r2SCAN+rVV10 run on Ge13Te55Se32 glass (remark: a learned potential made the glass) finished: density ρ = 5.10 g/cm³
r2SCAN + spin-orbit coupling run on magnesium tin silicide (Mg6Sn2Si) in No. 71, electron carriers (remark: The undoped crystal's own electrons and holes change the coefficient by 10 μV/K or more up to 10¹⁸ per cm³ at 300 K, up to 10¹⁹ at 600 K and up to 10²⁰ at 900 K, and the second set's often at heavier doping and lower temperature too. Those values hang on the gap, and on giving electrons and holes the same relaxation time. r2SCAN usually makes a gap too narrow. HSE06 gives these bands a gap of 0.26 eV) finished: maximum PF/τ at room temperature = 27 ×10¹⁰ W/(m K² s), maximum PF/τ at 600 K = 76 ×10¹⁰ W/(m K² s), maximum PF/τ at 900 K = 130 ×10¹⁰ W/(m K² s)
hybrid DFT (HSE06) run on intermetallic Au4In7Cu in No. 215 finished: average DOS within approximately ±0.4 eV of the Fermi level = 0.335 states/eV per atom
r2SCAN+rVV10 run on lanthanum bismuth selenide (LaBiSe) in No. 129 finished: interband ε_2 at 0.5 eV = 16, interband ε_2 at 0.75 eV = 9.6, interband ε_2 at 1 eV = 5.2, interband ε_2 at 1.25 eV = 3.7, interband ε_2 at 1.5 eV = 3.0, interband ε_2 at 2 eV = 5.1
DFT (r2SCAN) run on YZn2Al in Cmcm finished: 11 component of the elastic stiffness tensor in Voigt notation = 91.0 GPa, 12 component of the elastic stiffness tensor in Voigt notation = 71.0 GPa, 13 component of the elastic stiffness tensor in Voigt notation = 50.3 GPa, 22 component of the elastic stiffness tensor in Voigt notation = 125 GPa, 23 component of the elastic stiffness tensor in Voigt notation = 55.4 GPa, 33 component of the elastic stiffness tensor in Voigt notation = 136 GPa
DFT (r2SCAN) run on yttrium scandium nitride (YSc2N3) in No. 71 finished: square root of the per-axis mean-square displacement (MSD) of Y at 0 K = 0.032 Å, square root of the per-axis mean-square displacement (MSD) of Sc at 0 K = 0.041 Å, square root of the per-axis mean-square displacement (MSD) of N at 0 K = 0.055 Å
DFT (r2SCAN) run on HfZrRh in I4mm finished: color coordinate L* = 81, a* = -3, CIELAB b* = 5, chroma C* = 5
DFT (r2SCAN) run on barium silver arsenide (BaAg2As2) in No. 123 finished: G-modulus = 20.8 GPa, Young modulus = 55.8 GPa, Poisson's ratio ν = 0.34, density ρ = 7.01 g/cm³, bulk modulus under hydrostatic loading = 59.7 GPa, universal anisotropic index = 0.35
r2SCAN + spin-orbit coupling run on GeSe2 in Ibam (remark: The undoped crystal's own electrons and holes change the coefficient by 10 μV/K or more up to 10¹⁸ per cm³ at 900 K, and the second set's often at heavier doping and lower temperature too. Those values hang on the gap, and on giving electrons and holes the same relaxation time. r2SCAN usually makes a gap too narrow. HSE06 gives these bands a gap of 1.71 eV) finished: undoped Seebeck coefficient at 600 K = -491 uV/K, undoped Seebeck coefficient at 900 K = -377 uV/K
r2SCAN's bands fitted to HSE06's (with spin-orbit coupling) run on MgHg2Te3 in Cc finished: SOC-included HSE06 gap of the input bands = 0.77 eV
DFT (r2SCAN) run on intermetallic LaPt2In3 in No. 191 finished: hyperbolic window width = 0.00 eV, absorptive part ε_2 of the interband dielectric function averaged from 800 to 2500 nm = 17
DFT (r2SCAN) run on B31 rhodium monogermanide, (001) surface plane, Ge termination above Rh finished: work function φ = 4.57 eV
DFT (r2SCAN) run on intermetallic Ba3Ga2Pb2 in No. 71 finished: color coordinate L* = 76, a* = -2, CIELAB b* = 5, chroma C* = 5
DFT (r2SCAN) run on yttrium iridium silicide (YIr3Si2) in No. 191 finished: product of resistivity and electron mean free path along the least favourable axis = 27.8 ×10⁻¹⁶ Ω m²
DFT (r2SCAN) run on rhodium platinum antimonide (Rh2PtSb) in No. 123 finished: rhodium electric field gradient (V_zz) = -7.26 ×10²¹ V/m², electric field gradient asymmetry η at the rhodium nucleus = 0.05, antimony electric field gradient (V_zz) = -6.84 ×10²¹ V/m², electric field gradient asymmetry η at the antimony nucleus = 0.00, Sb quadrupolar coupling constant C_Q (absolute value) = 89.8 MHz, highest Sb NQR frequency = 27.0 MHz
r2SCAN+D3(BJ)-ATM run on SnO2 in Ibam finished: volume = 16.9 Å³/atom [measured: SnO2 (P42/mnm): volume 11.92 Å³/atom (diffraction)]
DFT (r2SCAN) run on thulium copper germanide (TmCu2Ge2) in No. 139 finished: phonon-limited resistivity at room temperature along the most conductive direction (r2SCAN) = 12.57 μΩ cm
DFT (r2SCAN) run on As3 F15 Sr1 in No. 19 finished: energy above hull (E_hull) = 0.0 meV per atom, cohesive energy = 3.88 eV per atom, density ρ = 3.18 g/cm³
hybrid DFT (HSE06) run on Ag16Ga8B8TeSe31 in P1 finished: E_f = -0.36 eV per atom
DFT (r2SCAN) run on lanthanum titanium platinum silicide (La2TiPt4Si3) in No. 115 finished: product of resistivity and electron mean free path along the least favourable axis = 43.5 ×10⁻¹⁶ Ω m²
DFT (r2SCAN) run on ordered ScIn0.75Ga0.25 in No. 123 finished: interband ε_2 at 3 eV = 15, interband ε_2 at 5 eV = 11
DFT (r2SCAN) run on intermetallic CaPtAl4 in No. 51 finished: C_abs/V of a small sphere in water (400–700 nm) = 8.7 μm²/μm³, C_abs/V of a small sphere in water (700–1350 nm) = 2.4 μm²/μm³
DFT (r2SCAN) run on ordered CuTe0.25Se0.5S0.25 in No. 82 finished: volume = 20.4 Å³/atom
DFT (r2SCAN) run on intermetallic Ru4CoNi5 in No. 10 (remark: doubtful) finished: E_f = 0.15 eV per atom